Calculated properties

r2SCAN meta-GGA predicts that diindium trisulfide (R-3c) has a mass density of 4.85 g/cm^3, a formation energy with respect to competing phases of 21 meV/atom and a cohesive energy Ec of 3.48 eV/atom. In the lab, In2S3 (I41/amd) shows a cohesive energy of 3.45 eV per atom (heats of formation). In the lab, In2S3 (β, I41/amd) shows a density of 4.63 g/cm³ (300 K).

r2SCAN+rVV10 predicts that A-lanthanum sesquioxide has an E_f of -3.75 eV/atom. Experiment gives it a formation enthalpy of -3.72 eV/atom (A-type hexagonal, 298 K).

r2SCAN meta-GGA gives SnTaSeS (P3m1) an E_f of -0.81 eV/atom.

r2SCAN+rVV10 gives BiAl2Se4 (P4/nnc) a mass density of 5.09 g/cm^3, a formation energy with respect to competing phases of -38 meV/atom and a cohesive energy Ec of 3.83 eV/atom.

DFT (PBE) predicts that zinc telluride (P6422) has a mass density of 6.02 g/cm^3, a formation energy with respect to competing phases of 151 meV/atom and a cohesive energy Ec of 2.08 eV/atom. Experimentally, ZnTe (F-43m) has a cohesive energy of 109 kcal/mol, or 2.36 eV per atom. Experimentally, ZnTe (sphalerite type, F-43m) has a density of 5.641 g/cm³ (298 K, X-ray diffraction).

PET-OMat-S (machine-learned potential) predicts that ZrPtSi2 (Pmn21) (+1.2% biaxial strain in the (010) plane) has a mean atomic volume of 16.1 Å^3/atom.

EAM (force field) predicts that CuAl (P-6m2) (remark: doubtful: it relaxed to a cell whose proportions differ from the given one's by over 8%) has a mean atomic volume of 14.3 Å^3/atom. When CuAl (C2/m) is measured, the volume is 14.03 Å³/atom (diffraction).

r2SCAN meta-GGA predicts that WBe3B2 (P6/mmm) has a mass density of 7.98 g/cm^3, a formation energy with respect to competing phases of 228 meV/atom, a cohesive energy Ec of 5.27 eV/atom and a DOS at EF of 0.27 per eV per atom.

r2SCAN+rVV10 predicts that K2LiGaBi2 (Ibam) has a percentage of the positive CTE contribution offset by negative-Grüneisen modes at 300 K (r2SCAN) of 0.0 % and an adiabatic compression heating coefficient at 300 K calculated with r²SCAN including dispersion of 18.2 K/GPa.

r2SCAN meta-GGA predicts that LiAuIn4 (P4/nbm) has an E_f of -0.25 eV/atom.

r2SCAN+U predicts that PrMn2Sb3O12 (P3) (remark: 4f levels left out) has a computed smallest direct band-gap energy Eg,dir of 1.92 eV.

r2SCAN meta-GGA gives NbRu2Al (P4/mmm) a basal-plane resistivity due to electron-phonon scattering at 300 K of 11.17 μΩ-cm, a ρc (phonon-limited, 300 K) of 25.82 μΩ-cm, an electron-phonon coupling strength λ of 0.278 and a 300 K electron mean free path of 24.88 nm.

PBEsol+DMFT at 600 K predicts that Y3CrO6 (R3) (double counting: following, kelvin: 600) has a site-averaged persistent magnetic moment μ_Cr in DMFT of 2.9 μB.

TPSS predicts that HfTiC2 (P4/mmm) has a mean density of states in a window of roughly ±0.4 eV centred on EF of 0.158 states/eV per atom.

GW (G0W0 from r2SCAN) predicts that Na2CdS2 (Ibam) has a computed band gap of 3.41 eV.

r2SCAN+rVV10 predicts that Cs2Al2As2O7 (Imm2) has a computed band gap of 3.98 eV.

DFT-LDA gives a two-dimensional (2D) nanosheet of antimonselite (diantimony triselenide) (1 layer) an energy of cleavage of 0.37 J m-2.

DD-r2SCANH gives sodium potassium fluorosilicate (F-43m) a DD-r2SCANH minimum direct gap minus fundamental gap of 0.00 eV.

DFT (PBEsol) gives cubic sodium monosulfide a mean atomic volume of 22.9 Å^3/atom. In experiments on it, the volume is 23.39 Å³/atom (diffraction).

DFT (PBEsol) gives half-Heusler HfNiSi a mass density of 9.410 g/cm^3, a mean NN distance of 2.477 Å, an a of 5.721 Å and an average of the 4 shortest interatomic distances from the Si site of 2.477 Å.

DFT (PBE) gives YScPd (P-62m) a mass density of 5.73 g/cm^3, a formation energy with respect to competing phases of 6 meV/atom, a cohesive energy Ec of 4.64 eV/atom and a DOS at EF of 1.26 per eV per atom.

rev-vdW-DF2 predicts that PbInO2Cl (I4mm) has a mass density of 6.98 g/cm^3 and a formation energy with respect to competing phases of 218 meV/atom.

PBEsol+DMFT at 1200 K with a fixed double counting, paramagnetic predicts that Fe7Sn (Im-3m) (double counting: fixed, kelvin: 1200) has a paramagnetic DMFT band gap of 0.0 eV, a largest dynamically screened local magnetic moment along a single axis in the paramagnetic phase (DMFT) of 2.3 μB and a max. local √⟨m_z²⟩ (DMFT) of 2.62 μB.

r2SCAN meta-GGA gives sulvanite Cu3NbTe4 a magnetic moment of 0.00 Bohr magnetons per atom.